DFT results

When CsCl-type MgAg (at 2.5 GPa) is calculated with EAM (force field), the V/N is 19.1 Å³ per atom. In the lab, MgAg (Pm-3m) at ambient pressure shows a volume of 16.85 Å³/atom (diffraction). We ran DFT-PBEsol on TiCo [Pm-3m] (+0.75% biaxial strain in the (001) plane) and found that its V/N is 12.7 Å³ per atom. When CsThI2Cl3 [Imma] is calculated with DFT (r2SCAN), the V/N is 47.0 Å³ per atom. When LiAu2Al [Fm-3m] is calculated with DFT (r2SCAN), the V/N is 15.2 Å³ per atom. We ran GFN1-xTB (tight binding) on trigonal GeSi3 [P3m1] and found that its V/N is 22.6 Å³ per atom. We ran optB88-vdW on rock salt NaF and found that its V/N is 12.7 Å³ per atom. In experiments on it, the volume is 12.49 Å³/atom (341 K, diffraction). We ran DFT (r2SCAN) on hexagonal ScPd2B [P6_222] and found that its V/N is 14.9 Å³ per atom. We ran r2SCAN+rVV10 on hexagonal SnNbSe2 [P6_3/mmc] and found that its V/N is 23.3 Å³ per atom. When rhombohedral NO2 [R3m] is calculated with r2SCAN+D4, the V/N is 12.7 Å³ per atom. Measurements on NO2 (P21/c) find a volume of 13.54 Å³/atom (228 K, diffraction). When MgGeTe2 [R-3m] is calculated with HSE06+D3, the V/N is 25.1 Å³ per atom. When CaPbO2 [C2/c] is calculated with DFT (r2SCAN), the V/N is 16.1 Å³ per atom. We ran hybrid DFT (HSE06) on ZnAl3TiN5 [R3m] and found that its V/N is 10.2 Å³ per atom. When rhombohedral Ba2PbThO6 [R-3] is calculated with DFT (r2SCAN), the V/N is 17.0 Å³ per atom. We ran DFT-PBE on LaPdSb [P63/mmc] (no spin) and found that its V/N is 25.7 Å³ per atom. When NiAs-type SnCu (at 6 GPa) is calculated with DFT (LDA), the V/N is 16.9 Å³ per atom. Experimentally, SnCu (P63/mmc) at ambient pressure has a volume of 19.33 Å³/atom (diffraction). We ran DFT (r2SCAN) on tetragonal Ca2SbBr [I4_1/amd] and found that its V/N is 31.5 Å³ per atom. When tetragonal BeP2O6 [I-42m] is calculated with r2SCAN+rVV10, the V/N is 15.1 Å³ per atom. Experiment gives BeP2O6 (P21/c) a volume of 11.51 Å³/atom (diffraction). We ran r2SCAN+U+rVV10 on monoclinic Na2CrF4 [P2_1/c] and found that its V/N is 12.4 Å³ per atom. In experiments on it, the volume is 12.92 Å³/atom (diffraction). We ran r2SCAN+rVV10+SOC on orthorhombic YSc2Ga2N5 [Imm2] and found that its V/N is 11.3 Å³ per atom. We ran PBEsol+D3 on AlSb [F-43m] (at 6 GPa) and found that its V/N is 26.7 Å³ per atom. Measurements on AlSb (F-43m) at ambient pressure find a volume of 28.86 Å³/atom (diffraction). When orthorhombic ScAsTe [Cmcm] is calculated with DFT-PBE, the V/N is 26.5 Å³ per atom. We ran DFT (r2SCAN) on hexagonal RbBa4Zn2Al3Bi [P-6m2] and found that its V/N is 32.6 Å³ per atom. We ran DFT (LDA) on Ti2NbCN2 [I4/mmm] and found that its V/N is 9.8 Å³ per atom. We ran r2SCAN+rVV10 on rhombohedral ZrTaO3(BO3) [R3] and found that its V/N is 11.2 Å³ per atom. When orthorhombic Cd3As2 [Cmcm] is calculated with r2SCAN+rVV10, the V/N is 25.0 Å³ per atom. In experiments on Cd3As2 (I41/acd), the volume is 25.36 Å³/atom (100 K, diffraction). We ran HSEsol on cubic RbTlCl2 [Fm-3m] and found that its V/N is 28.2 Å³ per atom. When RhTe3 [C2/m] is calculated with r2SCAN+D4, the V/N is 27.1 Å³ per atom. When orthorhombic CuAlS2 [Pmc2_1] is calculated with r2SCAN+rVV10, the V/N is 18.2 Å³ per atom. When CuAlS2 (I-42d) is measured, the volume is 18.38 Å³/atom (diffraction). When rhombohedral TiCl3 [R32] is calculated with DFT-PBE, the V/N is 25.0 Å³ per atom. As measured, TiCl3 (R-3) has a volume of 24.04 Å³/atom (diffraction). We ran DFT (r2SCAN) on ThIn3 [Pm-3m] and found that its V/N is 26.4 Å³ per atom. As measured, ThIn3 (Pm-3m) has a volume of 30.51 Å³/atom (diffraction). We ran PET-OMat-S (machine-learned potential) on rhombohedral RbYS2 [R-3m] (-1% biaxial strain in the (0001) plane) and found that its V/N is 27.3 Å³ per atom. In experiments on unstrained RbYS2 (R-3m), the volume is 26.95 Å³/atom (302 K, diffraction). We ran SevenNet-0 (machine-learned potential) on hexagonal close-packed Os (-1.6% biaxial strain in the (0001) plane) and found that its V/N is 14.3 Å³ per atom. When unstrained Os (P63/mmc) is measured, the volume is 13.99 Å³/atom (diffraction).